Formula & Space group & Case & Method & Remark & Result & expt. \\
\hline
tetragonal Cu$_2$ZnGeSe$_4$(101) covered by tetragonal NbP(103) & - & - & r2SCAN+rVV10 & - & shortest distance across 2.30 Å; interface dipole -0.27 eV & - \\
Ni$_3$Mg$_5$ & C2/c & - & r2SCAN & - & volume 16.0 Å³ per atom & - \\
WScCa$_2$O$_6$ & P2$_1$/c & - & r2SCAN+U and HSE06 & - & electronic permittivity 4.63; ionic permittivity 20.4; refractive index 2.15; birefringence 0.065; reflectance below the gap 0.134; electronic polarisability 15.8 Å³ per formula unit & - \\
UCaNa$_2$F$_8$ & I-4m2 & neutral Na vacancy, under Na-rich growth conditions, 2a site at x = 0, y = 0, z = 0 & r2SCAN+U & - & change of net moment -1 μB & - \\
Hg$_2$RbO$_2$ & P-1 & - & r2SCAN with spin–orbit coupling & - & r2SCAN gap with the coupling 1.80 eV & - \\
Ru2Si3 & I4/mmm & - & HSE06 & - & calculated band gap 0.00 eV & Ru2Si3 (orthorhombic, Pbcn): band gap = 1.04 eV (single crystal) \\
lead zirconate titanate 50/50 & R3m & substitutional Sb on the Ti site & DD-RSH-CAM & - & transition level above valence band (+1/0) 3.00 eV & - \\
yttrium tribromide & Pmmn & - & HSE06+BSE & - & binding energy of the lowest direct exciton 1.328 eV; energy of the lowest bright exciton 3.148 eV; refractive index at 589 nm with excitons 2.009 & - \\
WTa$_3$ & Pm-3n & - & r2SCAN & - & absorption of a small sphere in water (400 to 700 nm) 11 μm²/μm³; absorption of a small sphere in water (700 to 1350 nm) 3.8 μm²/μm³ & - \\
NpRbSbO$_6$ & Imma & - & HSE06 & - & calculated least direct gap 2.96 eV & - \\
spinel MgY$_2$S$_4$ & Fd-3m & - & r2SCAN & - & gap slope with pressure -21.6 meV/GPa; calculated gap slope with log volume 1.44 eV; calculated least direct gap slope with log volume 1.44 eV; hydrostatic bulk modulus 66.7 GPa & - \\
Cu$_4$GeSi$_3$O$_{12}$ & Pmm2 & - & r2SCAN+U+rVV10 & - & magnetic moment 0.00 μB per atom & - \\
Cd6Zn & R-3 & - & LDA & doubtful: it relaxed to a cell whose proportions differ from the given one's by over 8% & volume 19.1 Å³ per atom & - \\
CuRh$_5$Ti$_4$ & P4/mmm & substitutional Au on the Cu site, 1/4 substitution & PBEsol & - & density of states within about 0.4 eV of the Fermi level 0.850 states/eV per atom & - \\
half-Heusler NbIrGe & F-43m & - & r2SCAN & - & volume 17.9 Å³ per atom & NbIrGe (Pnma): volume = 15.52 Å³/atom (diffraction) \\
lanthanum magnesium titanate & P2$_1$/c & substitutional Al on the Mg site & r2SCAN with HSE06 band edges & further charges may be stable & zero phonon line (hole capture at charge 0) 4.39 eV; relaxation energy (hole capture at charge 0) 0.34 eV; mean phonon energy (hole capture at charge 0) 70 meV; lower bound on the Huang Rhys factor (hole capture at charge 0) 4.9; classical barrier to nonradiative capture (hole capture at charge 0) 11.90 eV; emission peak if radiative (hole capture at charge 0) 4.04 eV & - \\
LiNiCoF6 & P42nm & - & HSE06 & without scattering by spins & lattice thermal conductivity along a at 300 K by the Boltzmann equation in HSE06 4.53 W/(m K); lattice thermal conductivity along b at 300 K by the Boltzmann equation in HSE06 4.53 W/(m K); lattice thermal conductivity along c at 300 K by the Boltzmann equation in HSE06 4.35 W/(m K); mean lattice thermal conductivity with one isotope of each element at 300 K by the Boltzmann equation in HSE06 4.50 W/(m K); lattice thermal conductivity in its best direction at 300 K by the Boltzmann equation in HSE06 4.53 W/(m K) & - \\
GaTaHfC & P-3m1 & - & rev-vdW-DF2 & - & density of states within about 0.2 eV of the Fermi level 0.288 states/eV per atom & - \\
IrHfBa$_2$O$_6$ & P-3m1 & - & r2SCAN & - & largest atomic moment 0.50 μB; magnetisation 0.08 T; size of the spin polarisation at Fermi level 100 %; lead of parallel spins over the best other order 14 meV per magnetic atom & - \\
SnPdRhLaSb & P4/nmm & - & r2SCAN & - & elastic constant (C11) 156 GPa; elastic constant (C12) 65.3 GPa; elastic constant (C13) 98.2 GPa; elastic constant (C33) 150 GPa; elastic constant (C44) 46.8 GPa; elastic constant (C66) 40.8 GPa & - \\
C$_{24}$H$_{32}$Br$_2$N$_4$O$_6$ & P-1 & - & r2SCAN+rVV10 shifted to the HSE06 gap & - & refractive index at 589 nm (at 46° from c) 1.53; refractive index at 589 nm (at 47° from a) 1.78; refractive index at 589 nm (at 27° from b) 1.93 & - \\
Pd$_3$IrTi$_4$ & P4/mmm & - & r2SCAN & - & bulk modulus 180 GPa & - \\
cubic cesium hexaiodotitanate & - & - & r2SCAN+rVV10 & - & gap slope with pressure -71.8 meV/GPa; calculated gap slope with log volume 1.02 eV; calculated least direct gap slope with log volume 0.91 eV; hydrostatic bulk modulus 14.1 GPa & - \\
SmPN$_3$ & C2/c & - & r2SCAN & 4f levels left out & energy above hull 251 meV/atom; density 5.92 g/cm³ & - \\
ScAl3 & I4/mmm & - & r2SCAN & - & electrons per atom (filled shells, Sc 3d) 2.2; band centre from the Fermi level (filled shells, Sc 3d) -1.77 eV; electrons per atom (filled shells, Al 3p) 2.2; band centre from the Fermi level (filled shells, Al 3p) -3.30 eV & - \\
rock-salt LiBr & Fm-3m & - & r2SCAN+rVV10 & - & isotropic shear modulus 20.3 GPa; isotropic Young's modulus 49.7 GPa; isotropic Poisson's ratio 0.224; elastic constant C11 53.8 GPa; elastic constant C12 18.0 GPa; elastic constant C13 18.0 GPa & shear modulus = 15.02 GPa (NaCl structure, polycrystal, 298 K, Voigt-Reuss-Hill average of single-crystal constants, from single-crystal elastic constants), Young's modulus = 37.67 GPa (NaCl structure, polycrystal, 298 K, Voigt-Reuss-Hill average of single-crystal constants, from single-crystal elastic constants), Poisson's ratio = 0.253 (rock salt, 295 K, Hill average of single-crystal elastic constants, ultrasonic pulse), C11 = 39.2 GPa (300 K), C12 = 18.8 GPa (single crystal, 298 K) \\
MgGe$_2$O$_5$ & P-1 & substitutional N on the O site, 2i site at (0.41, 0.2, 0.0), under the growth conditions most favorable for the defect & r2SCAN with HSE06 band edges & - & formation energy with Fermi level at valence band top (charge +1) 0.91 eV; formation energy with Fermi level at valence band top (charge 0) 2.64 eV; formation energy with Fermi level at valence band top (charge -1) 5.19 eV & - \\
ZrGd$_2$O$_5$ & C2/c & - & r2SCAN & - & shear modulus 62 GPa; Young's modulus 164 GPa & - \\
Hg$_5$MgTe$_6$ & P3m1 & uniaxial strain ε = +1% along [11-20] & PBEsol+D3(BJ) & - & calculated band gap 0.00 eV & - \\
Co(H2PO4)2·2H2O & P21/c & - & r2SCAN+U+rVV10 & - & mean on site force constant (Co) 176 N/m; mean on site force constant (H) 224 N/m; mean on site force constant (P) 1051 N/m; mean on site force constant (O) 442 N/m & - \\
PtYBr & P-3m1 & wavelength: 530, thickness: 600, diameter: 10, bias: 0.5, gap: HSE06, bands: semilocal & AMSET (on r2SCAN's bands) & - & mobility of electrons in the photodiode 14.5 cm²/(V s); mobility of holes in the photodiode 2.6 cm²/(V s) & - \\
PdK$_4$P$_2$S$_8$ & P-1 & - & r2SCAN and r2SCAN+rVV10 & - & electronic permittivity 3.98; ionic permittivity 3.12; refractive index 1.99; birefringence 0.289; reflectance below the gap 0.110; electronic polarisability 45.2 Å³ per formula unit & - \\